Compound	Space group	Functional	Remark	Result	expt.
FeWTaB2	#65	r²SCAN	-	largest atomic moment 2.15 μB; magnetisation 0.00 T; size of the spin polarisation at Fermi level 0.0 %; lead of parallel spins over the best other order -28 meV per magnetic atom	-
FeCoCa2O6	#14	r²SCAN+U	the magnetic order is undecided	largest atomic moment 3.09 μB; magnetisation 0.77 T; size of the spin polarisation at Fermi level 100 %; lead of parallel spins over the best other order 2 meV per magnetic atom	-
Mn3B	R-3m	r²SCAN	-	largest atomic moment 3.56 μB; magnetisation 0.00 T; size of the spin polarisation at Fermi level 0.0 %; lead of parallel spins over the best other order -171 meV per magnetic atom	-
Fe3VO6	R-3	PBE+U	-	largest atomic moment 3.80 μB; magnetisation 0.33 T	-
Cr2SrO4	#13	r²SCAN+U	-	largest atomic moment 2.43 μB; magnetisation 0.00 T; lead of parallel spins over the best other order -32 meV per magnetic atom	-
CuPdFe	#156	r²SCAN	-	largest atomic moment 3.21 μB; magnetisation 1.02 T; size of the spin polarisation at Fermi level 39 %; lead of parallel spins over the best other order 80.7 meV per magnetic atom	-
CuNb10Ti	#156	r²SCAN	the magnetic order is undecided	largest atomic moment 0.21 μB; magnetisation 0.03 T; size of the spin polarisation at Fermi level 4 %; lead of parallel spins over the best other order -1 meV per magnetic atom	-
MoMnCl6	#5	r²SCAN	the magnetic order is undecided	largest atomic moment 4.32 μB; magnetisation 0.40 T; lead of parallel spins over the best other order 1 meV per magnetic atom	-
CrCl2F	Immm	r²SCAN+U	-	largest atomic moment 2.42 μB; magnetisation 0.00 T; lead of parallel spins over the best other order -20 meV per magnetic atom	-
Pt2Ba2I	#194	r²SCAN+rVV10	the magnetic order is undecided	largest atomic moment 0.11 μB; magnetisation 0.01 T; size of the spin polarisation at Fermi level 25 %; lead of parallel spins over the best other order 0.0 meV per magnetic atom	-
Al3NiSm3Ge2	#189	r²SCAN	4f moments left out	largest atomic moment 0.24 μB; magnetisation 0.00 T; size of the spin polarisation at Fermi level 0.0 %; lead of parallel spins over the best other order -4.5 meV per magnetic atom	-
Ti2UO6	#12	r²SCAN+rVV10	the magnetic order is undecided	largest atomic moment 1.65 μB; magnetisation 0.21 T; lead of parallel spins over the best other order 0.0 meV per magnetic atom	-
ordered Rb0.5K0.5Fe2S3	#38	r²SCAN	-	largest atomic moment 3.08 μB; magnetisation 0.00 T; lead of parallel spins over the best other order -636 meV per magnetic atom	-
FeMn3P4	#9	r²SCAN	-	largest atomic moment 2.02 μB; magnetisation 0.66 T; size of the spin polarisation at Fermi level 58 %; lead of parallel spins over the best other order 24 meV per magnetic atom	-
CuMn3Te3Br	P63/mmc	r²SCAN	-	largest atomic moment 4.43 μB; magnetisation 0.00 T; lead of parallel spins over the best other order -102 meV per magnetic atom	-
NiK3O2	#139	r²SCAN	-	largest atomic moment 0.80 μB; magnetisation 0.00 T; lead of parallel spins over the best other order -1 meV per magnetic atom	-
CoTi3B2	#156	r²SCAN	-	largest atomic moment 1.65 μB; magnetisation 0.00 T; size of the spin polarisation at Fermi level 0.0 %; lead of parallel spins over the best other order -67.1 meV per magnetic atom	-
FeKO2	#33	r²SCAN+U+rVV10	-	largest atomic moment 3.67 μB; magnetisation 0.00 T; lead of parallel spins over the best other order -315 meV per magnetic atom	FeKO2 (Pbca): ordered moment 3.91 μB (for Fe)
SnRhFe2	#216	GGA-PBE	-	largest atomic moment 2.93 μB; magnetisation 1.04 T; size of the spin polarisation at Fermi level 13 %; lead of parallel spins over the best other order 60 meV per magnetic atom	-
Mn5Pb2Sr3O15	#166	r²SCAN+U	-	largest atomic moment 2.55 μB; magnetisation 0.00 T; lead of parallel spins over the best other order -58 meV per magnetic atom	-
V2LiO5	#12	r²SCAN+U	-	largest atomic moment 0.52 μB; magnetisation 0.00 T; lead of parallel spins over the best other order -37 meV per magnetic atom	-
SnNiCe	#62	GGA-PBE	-	largest atomic moment 0.48 μB; magnetisation 0.00 T; size of the spin polarisation at Fermi level 0.0 %; lead of parallel spins over the best other order -8 meV per magnetic atom	-
Mn2SrSb2	#164	r²SCAN+rVV10	-	largest atomic moment 4.24 μB; magnetisation 0.00 T	-
LaNiH3	Cmcm	r²SCAN	-	largest atomic moment 0.73 μB; magnetisation 0.18 T; size of the spin polarisation at Fermi level 7 %; lead of parallel spins over the best other order 12 meV per magnetic atom	-